## TiN
PET-OMAD-S (machine-learned potential) results
average linear CTE at 300 K: 5.562 ppm/°C
thermodynamic Grüneisen parameter γth at 300 K: 1.446
Cp (300 K): 36.74 J/(mol K)
entropy at 298.15 K: 30.28 J/(mol K)
experimental value: linear thermal expansion coefficient = 9.3 10⁻⁶/K (293 to 1273 K), heat capacity = 36.8 J/(mol K) (cubic), standard entropy = 7.24 cal/(mol K) (NaCl type, 298 K)

## GaSr6Ge in P-6, No. 174
PBEsol, harmonic results
top-to-bottom frequency ratio of the lowest-lying gap in the PBEsol phonon spectrum (1 when there is no gap): 1
phonon zero-point energy (ZPE) with the PBEsol functional: 16.4 meV atom⁻¹
PBEsol vibrational entropy S_vib at 298 K: 387.2 J/(mol K)

## double perovskite LuLiCs2Cl6
PBEsol, harmonic results
PBEsol vibrational entropy S_vib at 298 K: 427 J/(mol K)
minimum phonon wavenumber over wave vectors that double the unit cell (DFT-PBEsol, negative when imaginary): 34 cm^-1
highest zone-centre vibrational frequency in PBEsol neglecting LO–TO splitting: 284 cm^-1
PBEsol mean phonon frequency ⟨ω⟩: 125 cm^-1
phonon zero-point energy (ZPE) with the PBEsol functional: 23.3 meV atom⁻¹
top-to-bottom frequency ratio of the lowest-lying gap in the PBEsol phonon spectrum (1 when there is no gap): 1.07

## Ti in P6/mmm
PBEsol results
entropy at 298.15 K: 30.08 J/(mol K)
experimental value: Ti (P63/mmc): standard entropy = 30.63 J/(mol K) (298.15 K)

## HfLa3Sb5 in P6_3/mcm, No. 193
a learned potential, quasi-harmonic to first order, at constant pressure, on a structure that the potential relaxed and DFT didn't results
Cp at 300 K (MLIP): 222.3 J/(mol K)

## Li2BaHgSb2 in P3m1
PET-OMAD, quasi-harmonic to first order, at constant pressure, on a structure that the potential relaxed and DFT didn't results
Cp at 300 K (MLIP): 148.8 J/(mol K)

## dolomite (MgCaC2O6)
PET-OMAD-S (machine-learned potential) results
lowest optical phonon frequency at Γ (imaginary shown as negative): 142.7 cm^-1
average linear CTE at 300 K: 8.584 ppm/°C
thermodynamic Grüneisen parameter γth at 300 K: 0.924
Cp (300 K): 158.1 J/(mol K)
entropy at 298.15 K: 160.6 J/(mol K)
experimental value: linear thermal expansion coefficient = 14 10⁻⁶/K (dolomite, ordered, powder, 298 to 1000 K, high P-T synchrotron X-ray diffraction), Grüneisen parameter = 1.06 (dolomite, 298 K), heat capacity = 157.53 J/(mol K) (dolomite, single crystal, 298 K), standard entropy = 155.2 J/(mol K) (298.15 K, evaluated compilation)

## Rh2LuGe2 in I4/mmm, No. 139, element: Lu
r2SCAN, harmonic, at constant volume results
lattice specific heat at 298 K in the harmonic approximation (r2SCAN): 117.5 J/(mol K)

## CNSeI in Pnma, No. 62
a learned potential, harmonic, at constant volume, on a structure that the potential relaxed and DFT didn't results
MLIP harmonic CV(298 K): 82.8 J/(mol K)

## YTe in P-6m2
PET-OMAD-S (machine-learned potential) results
lowest optical phonon frequency at Γ (imaginary shown as negative): 164.4 cm^-1
average linear CTE at 300 K: 10.47 ppm/°C
linear thermal expansivity normal to the c-axis at 300 K: 9.273 ppm/°C
linear expansion coefficient α∥c at 300 K: 12.86 ppm/°C
thermodynamic Grüneisen parameter γth at 300 K: 1.375
Cp (300 K): 48.96 J/(mol K)

## CsOH·2H2O in I4mm
r2SCAN+rVV10, harmonic, at constant volume results
lattice specific heat at 298 K in the harmonic approximation (r2SCAN): 117.0 J/(mol K)

## TlSe-type InTlTe2
PET-OMAD-S (machine-learned potential) results
entropy at 298.15 K: 216.56 J/(mol K)